formula; symmetry; system; method; remark; theoretical band gap [eV]; experiment
cadmium oxide (CdO); No. 176; -; HSE06; -; 1.5; CdO (rocksalt, Fm-3m): band gap = 0.84 eV (300 K, indirect)
NbO2F; Imma; -; HISS; -; 4.2; NbO2F (alloy, Pm-3m): band gap = 3.2 eV
Fe2CoNi3B3; No. 69; -; r2SCAN; -; 0.0; -
Rb2N2F; No. 12; -; HSE06; -; 1.3; -
(010)-oriented CaMg5Cu2 surface; No. 71; 12.3 Å thick film; HSEsol; -; 0.0; -
CuCo5; Cmmm; -; HSE06; doubtful: the cell isn't fully relaxed; 0.0; -
NbMoAl6; No. 123; -3% uniaxial strain parallel to [001]; HSE06; -; 0.0; -
La2VO5; P21/c; -; r2SCAN+U; -; 1.3; -
In2SiO5; No. 15; -; HSE06; -; 3.5; -
Sr2Ca2SbBiSe; No. 107; at the lattice parameters of Ba2Ca2SbBiSe; vdW-DF-cx; -; 0.6; -
Cu3As2; Cmcm; -; r2SCAN+rVV10; -; 0.0; -
Hf2GeSiO8; C2/m; -; B3PW91; -; 3.6; -
sodium hexafluoroindate (Na3InF6); No. 148; -; HSE06; -; 7.6; -
ordered Ge0.25Si0.75Te; No. 221; -; r2SCAN+rVV10; -; 0.0; -
C14H10N4S4; C2/m; -1.2% uniaxial strain along [001]; HISS; -; 0.0; -
Cs3Ga2S4; C2/c; -; r2SCAN+rVV10; -; 0.0; -